DFT results

formula & symmetry & method & remark & result & experimental value \\
\hline
Ag2Sc2US6 & C2/m & DFT-r2SCAN & - & energy above hull 21 meV/atom; cohesive energy 4.88 eV/atom; density 4.83 g/cm³; formation energy with spin-orbit coupling -1.517 eV/atom & - \\
CsH$_2$PO$_4$ & P2$_1$/c & DFT-r2SCAN & - & energy above hull 0.0 meV/atom; cohesive energy 4.48 eV/atom; density 3.25 g/cm³ & CsH2PO4 (P21/m): density 3.304 g/cm³ (298 K) \\
ScLi$_2$SbSe$_4$ & P2/m & DFT-r2SCAN & - & energy above hull 18 meV/atom; cohesive energy 3.74 eV/atom; density 4.68 g/cm³; formation energy with spin-orbit coupling -1.251 eV/atom & - \\
CsBiIn$_{2}$I$_{6}$ & R3 & r2SCAN+rVV10 & - & energy above hull 95 meV/atom; cohesive energy 2.45 eV/atom; density 4.70 g/cm³; formation energy with spin-orbit coupling -0.677 eV/atom & - \\
ordered Mg$_{0.2}$Zn$_{0.8}$Te & P3m1 & r2SCAN+rVV10 & - & energy above hull 17 meV/atom; cohesive energy 2.72 eV/atom; density 5.27 g/cm³; formation energy with spin-orbit coupling -0.606 eV/atom & - \\
Rb3PrSm2Se6 & C2/m & r2SCAN+rVV10 & 4f levels left out & energy above hull 1 meV/atom; density 5.10 g/cm³ & - \\
C$_8$H$_7$Br$_2$NO & P2$_1$/c & r2SCAN+rVV10 & - & energy above hull 274 meV/atom; cohesive energy 4.80 eV/atom; density 2.28 g/cm³ & - \\
ZrP$_2$Se$_6$ & P4$_2$/m & r2SCAN+rVV10 & - & energy above hull 13 meV/atom; cohesive energy 3.83 eV/atom; density 4.29 g/cm³ & - \\
HfSrCl$_6$ & R$\bar{3}$ & r2SCAN+rVV10 & - & energy above hull 12 meV/atom; cohesive energy 4.51 eV/atom; density 3.59 g/cm³; formation energy with spin-orbit coupling -2.442 eV/atom & - \\
Li3AsO4·8H2O & P1 & r2SCAN+rVV10 & - & energy above hull 0.0 meV/atom; cohesive energy 3.81 eV/atom; density 1.86 g/cm³ & - \\
Be$_2$HgTl$_2$Cl$_6$ & P$\bar{1}$ & r2SCAN+rVV10 & - & energy above hull 66 meV/atom; cohesive energy 3.26 eV/atom; density 4.65 g/cm³; formation energy with spin-orbit coupling -1.301 eV/atom & - \\
ThSiO$_4$ & I4$_1$/amd & DFT-r2SCAN & - & energy above hull 0.0 meV/atom; cohesive energy 7.29 eV/atom; density 6.65 g/cm³; formation energy with spin-orbit coupling -3.627 eV/atom & density 6.7 g/cm³ (tetragonal, 298 K), formation enthalpy -2144 kJ/mol (powder, 298 K, oxide melt solution calorimetry) \\
AlMg$_2$NaS$_4$ & I$\bar{4}$2m & DFT-r2SCAN & - & energy above hull 30 meV/atom; cohesive energy 4.01 eV/atom; density 2.08 g/cm³ & - \\
PtNiZnO$_4$ & Imma & r2SCAN+U & - & energy above hull 0.0 meV/atom; density 8.29 g/cm³; formation energy with spin-orbit coupling -1.212 eV/atom & - \\
C$_{15}$H$_{12}$ClN$_5$O & P2$_1$ & r2SCAN+rVV10 & - & energy above hull 305 meV/atom; cohesive energy 5.07 eV/atom; density 1.53 g/cm³ & - \\
MnTlAsI$_6$ & P312 & r2SCAN+U+rVV10 & - & energy above hull 47 meV/atom; density 5.16 g/cm³; formation energy with spin-orbit coupling -0.460 eV/atom & - \\